{"formula": "VMoCo6", "sg": "P-6m2", "xc": "r²SCAN", "unscreened Drude plasma energy [eV]": 2.91, "smallest principal Drude plasma energy ħω_p [eV]": 2.69, "lowest plasmon frequency [eV]": 12.03, "α_s (opaque sample) [%]": 32, "visible light transmission (VLT) through a 10 nm film [%]": 6, "spectral extent of optical hyperbolicity [eV]": 0.00}
{"formula": "AgIn(SeO4)2", "sg": "C2/m", "xc": "r²SCAN", "Ag-projected mean phonon frequency [cm⁻¹]": 73, "In-projected mean phonon frequency [cm⁻¹]": 163, "Se-projected mean phonon frequency [cm⁻¹]": 334, "O-projected mean phonon frequency [cm⁻¹]": 439}
{"formula": "InF3", "sg": "R-3c", "xc": "r²SCAN", "c_v at 298 K [J/(g K)]": 0.494}
{"formula": "NbPtS4", "sg": "P2/m", "xc": "r²SCAN", "density of states within about 0.2 eV of the Fermi energy [states/eV per atom]": 0.582}
{"formula": "SrCeP2", "sg": "R-3m", "xc": "r²SCAN+rVV10", "electron occupation of the 5d subshell per cerium atom": 2.3, "electron occupation of the 4f subshell per cerium atom": 1.0, "normalized first moment of the occupied Ce 4f projected density of states about the VBM [eV]": -0.46, "electron occupation of the 3p subshell per phosphorus atom": 4.1, "normalized first moment of the occupied P 3p projected density of states about the VBM [eV]": -1.14}
{"formula": "La5Si2As2", "sg": "Cmce", "xc": "r²SCAN+rVV10", "plasma energy ħω_p [eV]": 1.78, "√⟨v_F²⟩ [×10⁵ m/s]": 2.13, "ρλ [×10⁻¹⁶ Ω m²]": 36.1, "smallest principal plasma frequency [eV]": 1.59, "ħω_p (max) [eV]": 1.89, "electrical resistivity times electron mean free path (ρ·λ) for transport along the best axis [×10⁻¹⁶ Ω m²]": 32.1}
{"formula": "Sr18Co12O35", "sg": "P1", "xc": "HSE", "maximum absolute local magnetic moment on Co (atomic-sphere integration) [μ_B]": 2.89, "maximum absolute local magnetic moment on O (atomic-sphere integration) [μ_B]": 0.21}
{"formula": "bismuth(III) azide", "sg": "P-1", "xc": "r²SCAN+rVV10", "electron effective mass m* [m_0]": 1.20}
{"formula": "Gd2Mo2O7", "sg": "I4_1/a", "xc": "r²SCAN+U", "mean linear thermal expansivity at 1000 K [ppm/°C]": 10.7, "mean linear thermal expansivity at 1300 K [ppm/°C]": 10.8}
{"formula": "alpha-beryllium dichloride", "case": "p-type carriers", "xc": "r²SCAN+SOC", "thermopower at 900 K for a doping level of 1e+18 cm⁻³ [μV/K]": 816, "thermopower at 900 K for a doping level of 1e+19 cm⁻³ [μV/K]": 618, "thermopower at 900 K for a doping level of 1e+20 cm⁻³ [μV/K]": 419, "thermopower at 900 K for a doping level of 1e+21 cm⁻³ [μV/K]": 223}
{"formula": "Mg6TiO8", "sg": "Fm-3m", "xc": "r²SCAN+rVV10", "formation energy from the elements [eV/atom]": -3.1}
{"formula": "amorphous MgAl2O4", "case": "Nb on Al's site, mean over sites", "xc": "HSE", "remark": "this method missed its lab check; a learned potential made the glass; only 1 of 6 sites gave a value", "vertical level position in the gap measured from E_V, charge change 0 to -1 [eV]": 5.55, "vertical charge transition level below the CBM, charge 0 to -1 [eV]": -0.48}
{"formula": "In2GeS", "sg": "Pna2_1", "case": "temperature: 900, bands: hse06, carriers: holes, doping: 19", "xc": "r²SCAN's bands fitted to HSE06's (with spin-orbit coupling)", "HSE06+SOC band gap of the bands used [eV]": 0.71}
{"formula": "LaCoNb2O7Br", "sg": "P4/mmm", "xc": "r²SCAN", "magnetic moment per atom [μB/atom]": 0.2}
{"formula": "Sr3DyRhO6", "sg": "R-3c", "xc": "r²SCAN", "Sr-projected mean phonon frequency [cm⁻¹]": 145, "Dy-projected mean phonon frequency [cm⁻¹]": 155, "Rh-projected mean phonon frequency [cm⁻¹]": 251, "O-projected mean phonon frequency [cm⁻¹]": 389}
{"formula": "Nb4Pt", "sg": "Fmmm", "case": "with the lattice vectors of Nb4Ni", "xc": "GGA-PBEsol", "remark": "without LO-TO splitting", "highest optical phonon frequency at Γ [cm⁻¹]": 239}
{"formula": "Y3Rh7Ge4", "sg": "C2/m", "xc": "r²SCAN", "ε_2^inter(3 eV)": 12, "ε_2^inter(5 eV)": 7.0}
{"formula": "palladium", "xc": "PBEsol+DMFT", "largest long-lived d-shell local moment in the paramagnetic state [μ_B]": 0.132, "maximum instantaneous local moment of a d shell [μ_B]": 0.735, "ratio of the quasiparticle effective mass to the band mass": 1.289}
{"formula": "RaCd2P2", "sg": "I4/mmm", "case": "(101) surface, 12.2 Å film", "xc": "HSE", "surface energy γ [J/m²]": 0.6}
{"formula": "moganite (silicon(IV) oxide)", "case": "boron substituting for silicon (B_Si), frac. coords [0.17, 0.25, 0.15], Wyckoff symbol 8f", "xc": "r²SCAN with HSE06 band edges", "remark": "further charges may be stable", "zero-phonon energy for electron capture at a centre of charge 0 [eV]": 4.85, "relaxation energy E_rel (electron capture, initial charge 0) [eV]": 1.54, "average vibrational quantum for electron capture by a centre of charge 0 [meV]": 102, "HR factor S, lower limit (e⁻ capture, charge state 0)": 15.1, "classical electron capture barrier ΔE_b (initial charge 0) [eV]": 1.79, "photoluminescence peak energy for radiative recombination of a conduction-band electron with the defect in charge state 0 [eV]": 3.32}
{"formula": "mercurous tellurite", "sg": "Pma2", "xc": "r²SCAN+rVV10 shifted to the HSE06 gap", "refractive index along the a axis at 589 nm": 2.40, "index of refraction along b at a wavelength of 589 nm": 2.51, "RI at 589 nm (along c)": 2.43}
{"formula": "Hg4OTe3", "sg": "P3m1", "xc": "MACE-MPA-0 (machine-learned potential)", "frequency of the lowest Γ-point optical mode (negative values denote imaginary frequencies) [cm⁻¹]": -88.49}
{"formula": "Fr2Ca3I8", "sg": "C2/m", "xc": "r²SCAN+rVV10", "electron occupation of the 5p subshell per iodine atom": 5.7, "normalized first moment of the occupied I 5p projected density of states about the VBM [eV]": -0.97}
{"formula": "Nd3NS3", "sg": "Pnma", "xc": "r²SCAN", "effective hole mass along the crystallographic c axis [m_0]": 0.96, "hole effective mass along [010] [m_0]": 2.4, "a-axis hole mass m_h,a [m_0]": 2.6}
{"formula": "K3ReO2(CN)4", "sg": "P-1", "xc": "r²SCAN", "high-frequency dielectric constant": 2.50, "ionic dielectric constant": 2.58, "index of refraction (n)": 1.58, "double refraction": 0.109, "reflectivity below the band gap": 0.051, "electronic part of the polarisability (α_el) [Å³ per formula unit]": 21.3}
{"formula": "TiVSi", "sg": "P4/nmm", "xc": "r²SCAN", "theoretical density [g/cm³]": 4.892, "average nearest-neighbor distance [Å]": 2.536, "a [Å]": 3.523, "cell length c [Å]": 6.942, "avg. NN distance at the V site (8 neighbors) [Å]": 2.511}
{"formula": "Au2Ga", "sg": "P6_3/mmc", "xc": "LDA", "volume per atom [Å3/atom]": 18, "lab value": "Au2Ga (Cmc21): volume = 16.81 Å³/atom (diffraction)"}
{"formula": "Ag4SnF10", "sg": "I4/m", "xc": "r²SCAN", "electric field gradient (EFG) V_zz at silver nuclei [×10²¹ V/m²]": -10.9, "Ag quadrupolar asymmetry parameter η_Q": 0.34, "electric field gradient (EFG) V_zz at tin nuclei [×10²¹ V/m²]": -0.15, "Sn quadrupolar asymmetry parameter η_Q": 0.00}
{"formula": "Na2SrCeCl8", "sg": "P2/m", "xc": "r²SCAN+rVV10", "energy spacing of the two uppermost valence bands [eV]": 0.06}
{"formula": "YbFe2P2", "sg": "I4/mmm", "xc": "r²SCAN", "C_abs/V of a small sphere in water (400–700 nm) [μm²/μm³]": 17, "C_abs/V of a small sphere in water (700–1350 nm) [μm²/μm³]": 6.9}
{"formula": "Ti6RhBi2", "sg": "P-62m", "xc": "r²SCAN", "closest Ti–Rh contact distance [Å]": 2.52, "closest Ti–Bi contact distance [Å]": 2.90}
{"formula": "Ag5AuTe3", "sg": "C2/c", "xc": "HSE", "computed E_g^SOC [eV]": 0.00}